## Ba2SrIn2O6 (La2SrCu2O6 type, I4/mmm, Z = 2, diffraction)
Experimental results
unit cell volume: 369.9 Å³, or 16.81 Å³ per atom

## K3BiS3 (P213, Z = 4, 298 K, powder XRD)
Experimental results
unit cell volume: 841.9 Å³, or 30.07 Å³ per atom

## Li3InO3 (P-3c1, 84 atoms per cell, diffraction)
Experimental results
unit cell volume: 832.8 Å³, or 9.91 Å³ per atom

## HoGa4Ni (Cmcm, Z = 4, diffraction)
Experimental results
unit cell volume: 402.1 Å³, or 16.76 Å³ per atom

## GdCuIn (P-62m, Z = 3)
Experimental results
unit cell volume: 192.7 Å³, or 21.42 Å³ per atom

## C8H4F4I2S (P-1, Z = 2, 293 K, diffraction)
Experimental results
unit cell volume: 573 Å³, or 15.08 Å³ per atom

## Ho2In (P63/mmc, 6 atoms per cell, diffraction)
Experimental results
unit cell volume: 163.2 Å³, or 27.20 Å³ per atom

## C9H7BrCuN3O2 (P-1, 46 atoms per cell, 298 K, diffraction)
Experimental results
unit cell volume: 521 Å³, or 11.33 Å³ per atom